Computed values

formula  symmetry  case  theory  remark  result  lab value
RbSeBr3  No. 1  -  r2SCAN+rVV10  -  hole mass m_h at 13 degrees from [110] 3.2 mₑ; hole mass m_h at 7 degrees from [101] 5.5 mₑ; hole mass m_h at 6 degrees from [011] 20 mₑ  -
ZnBa2B6O12  No. 2  electron carriers  r2SCAN+SOC  -  (S²σ/τ)_max at T = 300 K 3.2 ×10¹⁰ W/(m K² s); (S²σ/τ)_max at T = 600 K 8.0 ×10¹⁰ W/(m K² s); (S²σ/τ)_max at T = 900 K 12 ×10¹⁰ W/(m K² s)  -
ordered Na0.5Li1.5BeS2  No. 8  at p = 8 GPa  DFT-LDA  -  computed minimum vertical band gap 3.995 eV  -
InFe15CaSi15O48  No. 1  -  r2SCAN+U  -  modulus of rigidity (G) 45 GPa; modulus of elasticity 117 GPa  -
CoBa2N2  No. 12  -  r²SCAN  -  formation enthalpy -0.55 eV/atom  -
CoNi2Cu  No. 123  -  PET-OMat-S (machine-learned potential)  doubtful: the cell and its end members may not have kept one structure  alloy formation enthalpy from the Pm-3m parent compounds Ni3Co and Cu3Co 26.00 meV/atom  -
monoclinic hafnium dioxide  No. 14  -2% isotropic strain within the (010) plane  PET-OMat-S (machine-learned potential)  -  mean atomic volume 11.4 Å3/atom  unstrained HfO2 (P21/c): volume = 11.53 Å³/atom (diffraction)
RuAg2BaBr8  No. 2  -  r2SCAN+rVV10  -  shortest Ru–Br bond length 2.44 Å; shortest Ag–Br bond length 2.78 Å; shortest Ba–Br bond length 3.22 Å  -